{"formula": "Tl3CrSb2Se6", "sg": "#12", "xc": "r²SCAN+rVV10", "onset of opposite-spin states below the top of the valence band [eV]": 0.26, "spin splitting between the conduction band edges [eV]": 0.24}
{"formula": "Ir3Te4Se2", "sg": "#12", "xc": "DFT (r2SCAN)", "average Bader volume of Ir [Å3]": 19.6, "average Bader volume of Te [Å3]": 24.9, "average Bader volume of Se [Å3]": 22.5}
{"formula": "I4/mmm TaNi2(001) on P4/mmm BaNb7O9(001)", "xc": "r²SCAN+rVV10", "ideal work of separation [J m⁻²]": 1.63, "minimum distance across the interface d_min [angstrom]": 1.98, "V_CPD [eV]": 2.18}
{"formula": "C12H28Cs2MgN12O22", "sg": "#2", "xc": "r²SCAN+rVV10", "hole mass along the a-axis [mₑ]": 7.7}
{"formula": "ruthenium aluminide (110) on Sr-terminated strontium hafnate (010)", "xc": "r²SCAN+rVV10 with HSE06 band edges", "Schottky barrier height for electrons [eV]": 2.36}
{"formula": "SrTi2SnO6", "sg": "Amm2", "xc": "a switching path (energies and Berry phases in r²SCAN)", "theoretical polarization switching field [MV/cm]": 20.1}
{"formula": "(010) BiTaO4 surface", "sg": "#8", "case": "7.9 Å thick film", "xc": "DFT (r2SCAN)", "surface electron affinity [eV]": 3.32}
{"formula": "double perovskite Ba2CoWO6", "case": "N_O center, doped with 8.33% nitrogen", "xc": "HSEsol", "total spin moment per cell [μB]": 5.377, "maximum site-projected spin moment [μB]": 2.807}
{"formula": "Au4Ag7", "sg": "#187", "case": "Cd_Au center (11-fold site), substitution level 1/16", "xc": "MS-B86bl", "remark": "doubtful: it includes the strain energy of another functional's geometry", "substitutional energy [eV]": -0.06}
{"formula": "Al4TiO8", "sg": "#12", "case": "Al_i center", "xc": "r²SCAN with HSE06 band edges", "remark": "further charges may be stable", "transition level ε(3+/2+) measured from the VBM [eV]": 2.62, "transition level ε(3+/2+) measured down from the CBM [eV]": 1.55}
{"formula": "HfV2Pd8", "sg": "#12", "xc": "DFT (r2SCAN)", "d_NN(V–Pd) [angstrom]": 2.66, "d_NN(Hf–Pd) [angstrom]": 2.76}
{"formula": "amorphous Zr2Al2O7", "case": "Sc on Al's site", "xc": "hybrid DFT (HSE06)", "remark": "this method failed its lab check; a learned potential made the glass; the carrier often lies away from the defect", "SD of the (+1/0) level above E_V over sites [eV]": 0.17, "SD of the (0/-1) level above E_V over sites [eV]": 0.18}
{"formula": "Sr2NF", "sg": "Fd-3m", "case": "S on F's site", "xc": "r²SCAN with HSE06 band edges", "remark": "further charges may be stable", "emission linewidth at room temperature for electron capture by the 0 charge state [eV]": 0.47}
{"formula": "sinnerite (Cu6As4S9)", "xc": "DFT (r2SCAN)", "mean atomic volume [Å³ per atom]": 19.0, "experiment": "volume = 18.98 Å³/atom (diffraction)"}
{"formula": "Sr8As5Te", "sg": "I-4", "xc": "r²SCAN+rVV10", "E_form [eV per atom]": -1.45}
{"formula": "BaCu2SiSe2Te2", "sg": "#5", "xc": "rev-vdW-DF2", "CBM effective mass [mₑ]": 0.52}
{"formula": "La5Ir4Sn10", "sg": "#127", "xc": "DFT (r2SCAN)", "orbital-resolved DOS at E_F for La 5d (eV⁻¹ per La atom)": 0.53, "orbital-resolved DOS at E_F for La 4f (eV⁻¹ per La atom)": 0.098, "orbital-resolved DOS at E_F for Ir 5d (eV⁻¹ per Ir atom)": 0.46, "orbital-resolved DOS at E_F for Sn 5s (eV⁻¹ per Sn atom)": 0.035, "orbital-resolved DOS at E_F for Sn 5p (eV⁻¹ per Sn atom)": 0.29}
{"formula": "Bi2O(SeO4)2", "sg": "P-1", "xc": "DFT (r2SCAN)", "average Bader volume of Bi [Å3]": 18.9, "average Bader volume of Se [Å3]": 8.2, "average Bader volume of O [Å3]": 15.4}
{"formula": "Pd7Cu4Ga", "sg": "#164", "xc": "DFT (r2SCAN)", "plasma energy [eV]": 4.63, "v_F,rms [×10⁵ m/s]": 5.71, "product of electrical resistivity ρ and carrier mean free path λ [×10⁻¹⁶ Ω m²]": 14.0, "min. plasma freq. [eV]": 4.33, "ħω_p (max) [eV]": 5.18, "ρλ along the most favorable axis [×10⁻¹⁶ Ω m²]": 12.7}
{"formula": "Mg6S5Se", "sg": "#12", "xc": "LAK", "remark": "doubtful", "CBM effective mass [mₑ]": 0.35}
{"formula": "Pnma zirconium monogermanide (010) on Pnma yttrium orthoaluminate (001)", "xc": "r²SCAN+rVV10", "remark": "this method failed a lab check: work of separation", "ideal work of separation [J m⁻²]": 2.01}
{"formula": "2H-WSe2", "sg": "P63/mmc", "case": "interstitial Zn", "xc": "r²SCAN+rVV10 with HSE06 band edges", "remark": "further charges may be stable", "transition level ε(2+/+) measured from the VBM [eV]": 0.45, "transition level ε(2+/+) measured down from the CBM [eV]": 1.05, "transition level ε(+/0) measured from the VBM [eV]": 0.79, "transition level ε(+/0) measured down from the CBM [eV]": 0.71}
{"formula": "C8H7ClO2", "sg": "#14", "xc": "r²SCAN+rVV10", "calculated E_g (direct) [eV]": 4.45}
{"formula": "Mg3In2S6", "sg": "R3", "xc": "r²SCAN+rVV10", "vib. free energy (50 K) [meV/atom]": 41, "vib. free energy (100 K) [meV/atom]": 38, "vib. free energy (200 K) [meV/atom]": 22, "vib. free energy (298 K) [meV/atom]": -4, "vib. free energy (600 K) [meV/atom]": -123, "vib. free energy (1000 K) [meV/atom]": -340}
{"formula": "YCu3", "sg": "#63", "xc": "DFT (r2SCAN)", "compression modulus [GPa]": 102}
{"formula": "Sc2Mg2Hf3", "sg": "#65", "xc": "DFT (r2SCAN)", "Hf–Hf nearest-neighbor distance [angstrom]": 3.09, "Mg–Mg nearest-neighbor distance [angstrom]": 3.09, "Sc–Sc nearest-neighbor distance [angstrom]": 3.09}
{"formula": "(11-20) Ag3Cu4 surface", "sg": "#166", "case": "4.1 Å thick film", "xc": "DFT (PBEsol)", "surface formation energy [J m⁻²]": 1.40}
{"formula": "CsErGeSe3", "sg": "#11", "xc": "r²SCAN+rVV10", "remark": "4f levels left out", "energy above the convex hull [meV/atom]": 18, "mass density [g/cm3]": 5.33}
{"formula": "Pd(AsF6)Cl", "sg": "#1", "xc": "r²SCAN+rVV10", "energy above the convex hull [meV/atom]": 91, "cohesive energy of the solid [eV per atom]": 3.38, "mass density [g/cm3]": 4.38}
{"formula": "Sr(NH2)2", "sg": "I41/amd", "xc": "DFT (r2SCAN)", "remark": "has imaginary modes", "ω_LO,max [cm⁻¹]": 3461}
{"formula": "amorphous InGeSnZnOx (In:Ge:Sn:Zn = 54:25:15:6)", "xc": "DFT (r2SCAN)", "remark": "a learned potential made the glass", "dielectric constant κ (static)": 14.078}
{"formula": "VTaO4", "sg": "#109", "xc": "AK13", "maximum site-projected spin moment [μB]": 1.957}